First-principles data

## Pb2Hg3S4Se (Imm2)
HSE06 results
calculated min. direct gap: 1.323 eV

## ScInN2 (P3m1), -1.2% uniaxial strain along [0001]
HSE06 results
calculated min. direct gap: 1.790 eV

## NaAu2PSe4 (I222), external pressure of 1.5 GPa
r²SCAN results
calculated min. direct gap: 1.067 eV

## Ge2Si (P-3m1)
HSE06 results
calculated min. direct gap: 1.105 eV

## (11-20)-oriented ordered Na0.5Li0.5BeP surface (P-3m1), thickness t = 9.1 Å
HSE06 results
calculated min. direct gap: 2.090 eV

## Sb2SeTe2 (C2/m), two-dimensional (2D) nanosheet, 2 monolayers
r2SCAN+D3(BJ) results
calculated min. direct gap: 0.607 eV
experiment: bulk Sb2SeTe2 (R-3m): band gap = 0.34 eV (296 K, optical transmission)

## In2AlAsSb2 (P3m1)
HSE06 results
calculated min. direct gap: 0.170 eV

## Cs3ClBr2 (P-3m1)
DD-r2SCANH results
calculated min. direct gap: 7.458 eV

## trirutile-type MgBi2O6, -0.5% biaxial strain parallel to (001)
r2SCAN+SOC results
calculated min. direct gap: 0.160 eV
experiment: unstrained MgBi2O6 (P42/mnm): optical gap = 1.61 eV (diffuse reflectance)

## C3H5NTe2 (P-1), external pressure of 1 GPa
r2SCAN+D3(BJ) results
calculated min. direct gap: 2.115 eV

## BaHBrCl (Pm), +1% biaxial strain parallel to (001), zero out-of-plane strain
HSE06 results
calculated min. direct gap: 6.266 eV

## BeZn5Se2Te4 (P3m1)
GW (G₀W₀@r2SCAN) results
calculated min. direct gap: 1.991 eV

## carbon dioxide (R-3m), external pressure of 6 GPa
DD-PBE0 results
calculated min. direct gap: 12.25 eV

## SnGe3S4 (P3m1)
rVV10 results
calculated min. direct gap: 1.087 eV
experiment: Ge0.75Sn0.25S (Pnma): smallest direct gap = 1.43 eV (nanostructure, diffuse reflectance)

## C7H5P (Pc), external pressure of 0.5 GPa
r2SCAN+D3(BJ) results
calculated min. direct gap: 3.286 eV

## Al2BAs3 (P3m1), external pressure of 4.5 GPa
PBEsol results
calculated min. direct gap: 0.528 eV